Formula, Symmetry, Functional, Result, lab value
orthorhombic Be₅Co₆Ge, Cmmm, r²SCAN, energy above the convex hull 3 meV atom⁻¹; cohesive energy E_c 4.46 eV per atom; electronic DOS g(E_F) 0.48 per eV per atom; unenhanced Sommerfeld coefficient γ 13.7 mJ/(mol K²); mass density 7.22 g/cm3, -
Sc4Fe, I4/m, PBEsol+DMFT, Sommerfeld constant 10.850 mJ/(mol K²), -
beta-Mn-type Al₂Mo₃C, -, r²SCAN, energy above the convex hull 61 meV atom⁻¹; cohesive energy E_c 5.48 eV per atom; electronic DOS g(E_F) 0.61 per eV per atom; unenhanced Sommerfeld coefficient γ 8.64 mJ/(mol K²); mass density 7.30 g/cm3, "Sommerfeld coefficient = 18.66 mJ/(mol K²) (above 5.5 K, by relaxation calorimetry, on a polycrystal)"
orthorhombic Au₂BaP₄, Fddd, r²SCAN, S_vib at 50 K 46.9 J/(mol K); S_vib at 100 K 104.3 J/(mol K); S_vib at 200 K 187.6 J/(mol K); S_vib at 298 K 247.1 J/(mol K); S_vib at 600 K 361.9 J/(mol K); S_vib at 1000 K 449.4 J/(mol K), -